First-principles data

Compound, Symmetry, Case, Functional, Remark, Result, experiment
BaZn₃ScGaO₇, P6₃mc, -, r2SCAN shifted to the HSE06 gap, -, "direct absorption onset at α = 1 μm⁻¹ 4.18 eV; calculated offset of the absorption onset above the band gap 0.02 eV; direct absorption onset at α = 10 μm⁻¹ 5.24 eV; direct-transition absorption coefficient α(589 nm) 0.00 per μm; ideal solar cell efficiency η (thickness L = 0.5 μm, direct absorption) 0.0 %", -
SrAu₂Ge₂, I4/mmm, "(103)-oriented surface, outermost layer Au, subsurface Ge", r2SCAN meta-GGA, -, isotropic surface stress f (tensile positive) 1.0 N/m, -
Pd14CuAg, Amm2, -, r2SCAN meta-GGA, -, average volume of palladium atoms by Bader partitioning 15.2 Å^3; average volume of copper atoms by Bader partitioning 11.6 Å^3; average volume of silver atoms by Bader partitioning 14.8 Å^3, -
tetragonal BaZrN₂(001) with a fcc Cu(100) overlayer, -, -, r2SCAN+rVV10, this method failed a lab check: work of separation, ideal work of separation (W_sep) 1.01 J/m^2, -
Y₃GaS₆, Cmc2₁, "Pr substituting for Y, site 4a at 0 0.1 0, in the growth that favours it most", r2SCAN with HSE06 band edges, -, formation energy at the VBM for charge state 0 0.13 eV, -
MnGe₂, I4/mcm, -, r2SCAN meta-GGA, -, volume-normalized absorption cross section of a small nanosphere in water (400–700 nm) 9.4 μm²/μm³; volume-normalized absorption cross section of a small nanosphere in water (700–1350 nm) 4.6 μm²/μm³, -
FrGd₂F₇, Cmmm, -, HSE06 hybrid DFT, -, calculated bandgap 8.35 eV, -
monoclinic hafnia, -, S substituting for O neighboring an interstitial H atom, HSE06 hybrid DFT, a level of S_O–H_i may be missing; shallow levels aren't counted, lowest stable charge state -1 e, -
Ba₂Pd₄AuBi₃, P4̄m2, -, r2SCAN+rVV10, -, unscreened plasma energy of the conduction electrons 3.88 eV; lowest principal unscreened plasma frequency 2.55 eV; position of the lowest plasmon resonance 10.75 eV; Q_LSP (−ε′/ε″) at 633 nm 0.19; αs (opaque sample) 46 %; visible light transmittance of a 10 nm film 42 %, -
CuAu₂GeTe₄, I4̄, -, r2SCAN+rVV10, -, interband imaginary permittivity ε″ at 0.5 eV 5.7; interband imaginary permittivity ε″ at 0.75 eV 12; interband imaginary permittivity ε″ at 1 eV 16; interband imaginary permittivity ε″ at 1.25 eV 11; interband imaginary permittivity ε″ at 1.5 eV 10; interband imaginary permittivity ε″ at 2 eV 5.2, -
CdZn2O3, Cc, -, HSE06 hybrid DFT, -, volume 13.2 Å^3/atom, -
Ta3RuN, Cmcm, -, r2SCAN meta-GGA, -, DOS at EF 0.57 per eV per atom, -
MgNiSi₂, Cmcm, -, r2SCAN meta-GGA, -, Ni NQCC (absolute value) 1.43 MHz; highest nuclear quadrupole resonance frequency of nickel 0.748 MHz; Si-site Vzz 2.77 ×10²¹ V/m²; asymmetry parameter of the electric field gradient at Si 0.02, -
NbO-type molybdenum mononitride, -, -, DFT (PBEsol), -, compression modulus 338 GPa, "MoN (P63mc): bulk modulus = 345 GPa (powder, synchrotron X-ray diffraction in a diamond anvil cell)"
NaDyO₂, C2/c, -, r2SCAN+rVV10, -, splitting between the lowest and next conduction bands at the conduction band minimum 0.11 eV; smallest energy separation to the next band among states near the valence band maximum 0.00 eV; minimum eigenvalue of the hole effective-mass tensor 2.89 mₑ; mh* along the heaviest direction 6.02 mₑ; depth of the highest opposite-spin valence state below the valence band maximum 0.00 eV; VB1–VB2 splitting at the VBM 0.00 eV, -
PrCd₂, P6/mmm, "(112̄0)-oriented surface, 10.2 Å film", DFT (PBEsol), -, vacuum work function 3.78 eV, -
Zr₃NiIr₂ZnGa₂, Amm2, -, r2SCAN meta-GGA, -, average Bader charge of Zr 1.68 e; average Bader charge of Ni -0.89 e; average Bader charge of Ir -1.93 e; average Bader charge of Zn -0.14 e; average Bader charge of Ga -0.08 e, -
Rb₂CeAg₂Te₄, C2/m, -, r2SCAN+rVV10, -, energy above the convex hull 0.0 meV/atom; atomization energy per atom 3.52 eV atom⁻¹; density 5.76 g/cc; ΔHf (incl. SOC) -1.030 eV atom⁻¹, -
WRu3, P63/mmc, -, "r2SCAN, Reuss's bound at 300 K", -, "BR (300 K, r2SCAN) 322.6 GPa", -
vanadium(III) oxyfluoride (VOF), P2₁, at 600 K, r2SCAN+U, -, phononic part of the thermal conductivity for heat flow along the crystallographic a axis 5.3 W/m·K; κph ∥ b 5.7 W/m·K; κL along c 8.5 W/m·K, -
Ca2Hf3O8, C2/m, -, "PBEsol ΔSCF, scaled to measurement", -, "estimated E_abs (Ce³⁺, lowest 4f→5d) 3.86 eV", -
Ti₃ZnAl₂, Cmmm, -, r2SCAN meta-GGA, -, mean-field ordering temperature 372 K, -
C₆H₅IO, P2₁2₁2₁, -, r2SCAN meta-GGA, -, "Eg (r2SCAN, no SOC) 3.74 eV", -
Na2Zn2PAs, P-6m2, -, HSE06 hybrid DFT, -, calculated min. direct gap 1.536 eV, -